Simulation summary

crystal & space group & theory & volume [Å³ per atom] & experiment \\
\hline
mercury tin fluoride (Hg2SnF6) & P-1 & r2SCAN+rVV10 & 16 & - \\
InGaAl2N4 & P-42m & vdW-DF-cx & 12 & - \\
As2O5 & P212121 & r2SCAN meta-GGA & 12 & volume = 12.07 Å³/atom (diffraction) \\
Ru2CuNi & P3m1 & MACE-MPA-0 (machine-learned potential) & 13 & - \\
potassium tin chloride (KSn2Cl5) & I4/mcm & r2SCAN+rVV10 & 27 & - \\
niobium vanadium nitride (NbVN2) & P-6m2 & rVV10 & 10 & - \\
Hf-Rh-Au compound Hf2RhAu & P4/nmm & r2SCAN meta-GGA & 18 & - \\
strontium indium nitride (Sr3InN) & Pm-3m & DFT-LDA & 27 & - \\
Mn4AsCl5 & C2/m & r2SCAN+U+rVV10 & 22 & - \\
SrTeO3 & R3c & r2SCAN meta-GGA & 17 & SrTeO3 (C2): volume = 17.89 Å³/atom (295 K, diffraction) \\
chalcopyrite ZnSnAs2 & I-42d & HSE06 hybrid DFT & 26 & volume = 25.04 Å³/atom (diffraction) \\
L12 AuCu3 & Pm-3m & DFT (PBEsol) & 13 & volume = 13.08 Å³/atom (diffraction) \\
copper niobium vanadium selenide (Cu6NbVSe8) & P-42m & r2SCAN meta-GGA & 22 & - \\
ordered CdTe0.75S0.25 & P-43m & DFT (PBE) & 34 & - \\
dibarium ferrite & R-3m & r2SCAN+U & 17 & - \\
copper zinc titanium sulfide (Cu2ZnTiS4) & I-4 & r2SCAN+rVV10 & 19 & - \\